Simulation summary

According to SevenNet-0 (machine-learned potential), RuW2MoC4 (Pmm2, no. 25) has a lowest optical phonon at the zone centre (negative if imaginary) of 53.69 cm⁻¹. According to DFT-PBEsol, Li2ZnGe (F-43m, no. 216) has a volume of 14.0 Å³/atom. Measurements on Li2ZnGe (F-43m) find a volume of 14.28 Å³/atom (diffraction). According to r²SCAN+D4, CdBrF (R-3m, no. 166) has a density of 5.57 g/cm³ and an energy above competing phases of 12 meV/atom. At the r²SCAN linear response, mean field level, VCoAs (Pnma) shows a mean-field Néel temperature by linear response of 857 K. According to DFT-PBEsol, B20 PtAl (P2_13, no. 198) has an electron-phonon coupling constant λ of 0.165 and an electrons' mean free path at 300 K of 17.66 nm. At the DFT-PBE level, Zr3SnH (Pm-3m, no. 221) shows a formation energy of -0.45 eV/atom. According to DFT-PBEsol, Pt2CuAl (P3m1, no. 156) (lattice parameters set to Ag2CuAl values) has a mean distance to the nearest neighbour of 2.624 Å and a mean distance from the Pt site to its 12 nearest neighbours of 2.821 Å. At the r²SCAN+rVV10 level, K3Au3BiSb (R3m, no. 160) shows a density of 7.23 g/cm³, an energy above competing phases of 0 meV/atom and a cohesive energy of 2.90 eV/atom. According to a learned potential, quasi-harmonic to first order, on a structure that the potential relaxed and DFT didn't, CsTi2OTe2 (P4/mmm, no. 123) has a mean linear thermal expansion at 300 K by a learned potential of 14.7 10⁻⁶/K, a mean Grüneisen parameter at 300 K by a learned potential of 1.33, a thermal pressure coefficient at 300 K by a learned potential of 2.04 MPa/K, a thermal expansion along a at 300 K by a learned potential of 8.8 10⁻⁶/K, a thermal expansion along b at 300 K by a learned potential of 8.8 10⁻⁶/K and a thermal expansion along c at 300 K by a learned potential of 26.7 10⁻⁶/K. According to DFT-PBEsol, Na4BrCl3 (Pm-3m, no. 221) has a volume of 22.9 Å³/atom. At the DFT (LDA) level, an isolated sheet of Y2Se3 (R-3m, no. 166) (2-layer stack) shows a cleavage energy of 0.18 J/m2. At the DFT-HSE06 level, Hf2OSe3 (P-3m1, no. 164) shows a calculated least direct gap of 2.15 eV. According to r²SCAN+rVV10, RbCd4Bi2As (R-3m, no. 166) has a share of sunlight that a flat surface absorbs of 62 %, a plasmonic quality −ε1/ε2 at 555 nm of 0.00, a reflectance at 555 nm of 41 %, a transmittance of daylight through a film 10 nm thick of 32 %, a contrast of the reflectance between polarisations at 555 nm of 4 points and a ratio of the second-greatest to the greatest of the three principal plasma energies of 1. According to DFT-r2SCAN, NdBiO4 (C2/c, no. 15) (remark: 4f levels left out) has a calculated band gap of 1.30 eV. According to r²SCAN+U, RbCrZrF7 (Cmcm, no. 63) has a density of 3.93 g/cm³ and an energy above competing phases of 24 meV/atom. At the DFT-PBEsol level, AlAs (uniaxial [001] strain of -0.8%) shows a lowest optical phonon at the zone centre (negative if imaginary) of 353.7 cm⁻¹, a mean lattice thermal conductivity at 300 K of 73.77 W/(m K), a lattice thermal conductivity across the c axis at 300 K of 74.25 W/(m K), a lattice thermal conductivity along the c axis at 300 K of 72.80 W/(m K) and a mean lattice thermal conductivity at 300 K with a single isotope of each element of 73.77 W/(m K). Experiment gives unstrained AlAs (F-43m) a thermal conductivity of 84 W/(m K) (bulk, approximate value). Experiment gives unstrained AlAs (zincblende, F-43m) a thermal conductivity of 0.8 W/(cm K), or 80 W/(m K) and a thermal conductivity of 91 W/(m K) (298 K).